DFT results

compound & symmetry & system & theory & remark & formation energy [eV/atom] & experiment \\
\hline
orthorhombic In$_6$Pd$_5$Rh & Cmmm, #65 & - & r²SCAN & - & -0.55 & - \\
monoclinic AlCsP$_2$Se$_7$ & C2, #5 & - & r²SCAN+rVV10 & - & -0.57 & - \\
Pd3Cu2Sb & Cmmm & - & mBEEF & doubtful: it includes the strain energy of another functional's geometry & -0.32 & - \\
MnVF5 & C2/c & - & r²SCAN+U & - & -3.06 & - \\
rhombohedral Br$_8$In$_3$NaTl$_4$ & R-3m, #166 & - & r²SCAN+rVV10 & - & -0.92 & - \\
Bi2SnTe4 & R-3m & - & r²SCAN+rVV10 & - & -0.28 & formation enthalpy = -170.5 kJ/mol (298 K, EMF) \\
tetragonal Ag$_2$Y & I4/mmm, #139 & - & r²SCAN & - & -0.33 & formation enthalpy = -79.8 kJ/mol, or -0.2757 eV/atom (high-temperature direct synthesis calorimetry) \\
tetragonal Al$_2$Fe$_2$PdRhTi$_2$ & P-4m2, #115 & - & GGA-PBEsol & - & -0.68 & - \\
tetragonal Ba$_2$Ge$_4$InPt$_2$Sn & P4mm, #99 & 1:1 superlattice & MS2 & doubtful: it includes the strain energy of another functional's geometry & -0.65 & - \\
monoclinic PdSe$_2$Ti & C2/m, #12 & - & r²SCAN+rVV10 & - & -0.85 & - \\
orthorhombic MoNbPd$_4$ & Pmmm, #47 & - & r²SCAN & - & -0.27 & - \\
trigonal Br$_9$CsRb$_2$Sb$_2$ & P-3m1, #164 & - & r²SCAN+rVV10 & - & -1.30 & - \\